Computed values

monoclinic MoPdPt4 (C2/m); r2SCAN meta-GGA; states at the Fermi level per eV per atom of its element (Mo 4d) 1.64; states at the Fermi level per eV per atom of its element (Pd 4d) 0.93; states at the Fermi level per eV per atom of its element (Pt 5d) 0.75
orthorhombic Sr2Ag2AsPO8 (Amm2), uniaxial strain ε = -2% along [010]; DFT (PBEsol); lowest optical phonon at the zone centre (negative if imaginary) 35.11 cm⁻¹; mean electronic relative permittivity 3.698; long-wavelength refractive index (mean over directions) 1.923
monoclinic sodium aluminum hexahydride (P21/c); r2SCAN+rVV10; net magnetic moment 0.00 μB per atom
orthorhombic BaCaSn2O6 (Pmn21), S_O (site 1 of 4), on 1 of 24 sublattice sites; HSE06 hybrid DFT (remark: doubtful: it includes the strain energy of another functional's geometry); substitution energy 3.96 eV
Au(111) (Fm-3m)/CsPbBr3(110) (Pm-3m), coincidence cell 3; r2SCAN+rVV10 (remark: this method failed a lab check: work of separation); work of separation 0.484 J/m²
Hf(10-10) (P63/mmc)/SrZn2P2(10-11) (P-3m1); r2SCAN+rVV10; shortest distance across 2.71 Å; interface dipole 1.21 eV
a-ZrO2 with a crystalline W3AlN4 overlayer; r2SCAN with HSE06 band edges (remark: a learned potential made the glass; doubtful); hole barrier 3.729 eV
Li2BiPaO6 (R-3); r2SCAN meta-GGA; hole mass (in the ab plane) 1.5 m_e; hole mass (along c) 0.96 m_e
Nb2Se3(10-1) (P21/m)/Hf2S(0001) (P63/mmc); r2SCAN+rVV10; work of separation 2.86 J/m²; shortest distance across 2.66 Å; contact potential 0.375 eV
monoclinic RhPd2Pt6 (C2/m); r2SCAN meta-GGA; mean Bader basin volume (Rh) 13.9 Å³; mean Bader basin volume (Pd) 14.1 Å³; mean Bader basin volume (Pt) 15.7 Å³
tetragonal CaBiSe2F (P4/nmm); r2SCAN+rVV10; isochoric specific heat at 298 K 0.278 J/(g K)
tetragonal TaMnIr2 (P4/mmm); r2SCAN meta-GGA; elastic constant (C11) 342 GPa; elastic constant (C12) 151 GPa; elastic constant (C13) 217 GPa; elastic constant (C33) 434 GPa; elastic constant (C44) 145 GPa; elastic constant (C66) 149 GPa
tetragonal Ba18NiHf8O36 (I4/mmm); r2SCAN meta-GGA; shear modulus 61 GPa; Young's modulus 156 GPa
tetragonal Pd(BF4)F (P4/n); r2SCAN and HSE06; highest polar longitudinal frequency 1140 cm-1
Ca2Ga2O5(010) (Ima2)/CaNb2O6(010) (Pbcn) interface; r2SCAN+rVV10 with HSE06 band edges; valence offset (film less substrate) 1.19 eV; conduction offset (film less substrate) -0.09 eV
YIG garnet; r2SCAN+U; mean electron effective mass 1.20 electron masses
hexagonal Zn2Ni3O8 (P63mc), absolute temperature 600 K; r2SCAN+U; median free path (heat carriers) 30 nm; median speed (heat carriers) 3.4 km/s; median lifetime (heat carriers) 8.4 ps
rhombohedral CaPdAuZn (R3m), cell parameters taken from CaPdCuZn; r2SCAN meta-GGA; resistivity at 300 K 12.1 μΩ cm
rhombohedral BiZnIn2O6 (R3); r2SCAN shifted to the HSE06 gap; computed onset above band gap 0.37 eV; onset of direct absorption at 10 per μm 1.17 eV; direct absorption at 589 nm 0.17 per μm; efficiency of an ideal solar cell 0.5 μm thick by direct absorption 14.6 %
Sr2CaWO6 (P21/c), Li on Sr's site, in the growth that favours it most; r2SCAN with HSE06 band edges; formation energy with Fermi level in mid gap 0.96 eV
rhombohedral Ag6InGa (R-3); r2SCAN meta-GGA; reflectance (450 nm) 70 %; reflectance (550 nm) 74 %; reflectance (633 nm) 78 %; reflectance (650 nm) 78 %
amorphous Ba2Nb2O7 on GaN; r2SCAN with hybrid band edges (remark: a learned potential made the glass); hole barrier 1.182 eV
rhombohedral MgZn3S2Se2 (R3m), uniaxial strain ε = +0.5% along [0001]; DFT-LDA; computed smallest direct gap 1.281 eV
orthorhombic BaSnOTe (Pnma), absolute temperature 600 K; r2SCAN+rVV10; median free path (heat carriers) 6.0 nm; median speed (heat carriers) 1.7 km/s; median lifetime (heat carriers) 3.2 ps
rhombohedral cadmium oxide (R3m), n-type conduction; HSE06 + spin-orbit coupling; Seebeck coefficient at 300 K (doping 1e+18 per cm³) -262 μV/K; Seebeck coefficient at 300 K (doping 1e+19 per cm³) -100 μV/K; Seebeck coefficient at 300 K (doping 1e+20 per cm³) -28 μV/K
monoclinic RbTl2MoBr8 (P2/m); HSE06 hybrid DFT; sizes of the largest moments within atomic spheres (Mo) 1.98 μB; sizes of the largest moments within atomic spheres (Tl) 0.20 μB; sizes of the largest moments within atomic spheres (Br) 0.10 μB
orthorhombic ZnGeN2 (Pna21), (010) surface; r2SCAN meta-GGA; surface energy 1.87 J/m²
tetragonal PtNi2Co3 (P4/mmm); DFT (PBEsol); lowest optical phonon at the zone centre (negative if imaginary) 91.86 cm⁻¹
tetragonal Zr3Zn2 (P4/mmm); r2SCAN meta-GGA; volume 19.4 Å³ per atom
monoclinic magnesium tungstate (C2/c); r2SCAN shifted to the HSE06 gap; refractive index at 589 nm (along b) 2.04; refractive index at 589 nm (nearly perpendicular to the ab plane) 2.08; refractive index at 589 nm (at 6° from a) 2.20 [expt.: MgWO4 (P2/c): refractive index 1.988 (at 633 nm, least principal value, prism coupler)]
AgAlSeS (Cc); r2SCAN meta-GGA; static dielectric constant 8.1
gadolinium aluminate perovskite (Pnma); r2SCAN meta-GGA; spin moment of Gd 6.86 μB [expt.: ordered moment 6.1 μB (for Gd, below 0.83 of the Néel temperature, neutron diffraction)]